Computed values

r2SCAN gives Cu3Ti-type Cu₃Sn a plasma frequency along the a axis of 7.7 eV, a plasma frequency along the b axis of 7.5 eV and a plasma energy along the c axis of 7.3 eV.

HSE06 predicts that 10H-ZnS (No. 186) has a κL along the highest-κL direction (BTE, HSE06, 300 K) of 29.93 W m⁻¹ K⁻¹.

r2SCAN+rVV10 gives Sr₂B₂S₅ (No. 1) an average partial charge on strontium by Bader partitioning of 1.57 e, an average partial charge on boron by Bader partitioning of 1.74 e and an average partial charge on sulfur by Bader partitioning of -1.33 e.

PBEsol, for the best-conducting or the mean polarisation gives Zr2CS MAX phase (P63/mmc) (wavelength: 633, thickness: 10) (remark: above a zero of ε1 at 2.61 eV that is too damped to count) a lowest plasmon energy (best-conducting or mean polarization) of 20.12 eV.

r2SCAN+rVV10 gives BiTeCl (No. 186) an electron effective mass m* of 0.23 mₑ. Experiment gives BiTeCl (P63mc) an electron mass of 0.2 m_e (doped, in the basal plane, Shubnikov-de Haas oscillations).

r2SCAN predicts that TiCoPtGa (No. 216) has an interband imaginary permittivity ε″ at 3 eV of 22 and an interband imaginary permittivity ε″ at 5 eV of 10.

r2SCAN predicts that Ca₃CoC₄ (No. 12) ((100) in-plane biaxial strain of -1%) has a lowest zone-center optical phonon frequency (negative if imaginary) of 90.96 cm^-1.

r2SCAN with spin–orbit coupling gives electrons in Sc2HfS5 (Cmcm) a peak τ-scaled power factor σS²/τ at 300 K under the constraint abs(S) ≥ 100 μV K⁻¹ of 7.4 ×10¹⁰ W/(m K² s).